r2SCAN meta-GGA predicts that Li2PuCl6 (P4_2/mnm) has an electron mass (in the ab plane) of 6.6 m_e.
r2SCAN meta-GGA gives ordered In0.25Ga0.75N (P-43m) a calculated band gap of 1.37 eV. In experiments on In0.25Ga0.75N (alloy, P63mc), the band gap is 2.55 eV (film, 105 nm, 295 K, optical transmission).
r2SCAN meta-GGA predicts that MgCuAgAl (F-43m) has a states at the Fermi level of 0.20 per eV per atom.
r2SCAN+rVV10 gives La2ZnNiS5 (Ima2) a density of 4.78 g/cm³, an energy above competing phases of 75 meV/atom and a cohesive energy of 5.05 eV/atom.
DFT (PBEsol) predicts that Eu2O2Se (P-3m1) (-3% uniaxial strain along [11-20], other dimensions held) has a lowest optical phonon at the zone centre (negative if imaginary) of 99.17 cm⁻¹.
r2SCAN meta-GGA predicts that Nb5Ga2Al (I4/mcm) has an electrons per atom (filled shells, Al 3p) of 2.2 and a band centre from the Fermi level (filled shells, Al 3p) of -2.21 eV.
r2SCAN+rVV10 gives the (103) facet of HgGa2GeAs4 (I-42m) a surface energy of 0.75 J/m².
r2SCAN meta-GGA gives Hf4ZnGa11 (P4mm) a states at the Fermi level per eV per atom of its element (Hf 5d) of 0.42, a states at the Fermi level per eV per atom of its element (Zn 3d) of 0.010, a states at the Fermi level per eV per atom of its element (Ga 4s) of 0.033 and a states at the Fermi level per eV per atom of its element (Ga 4p) of 0.11.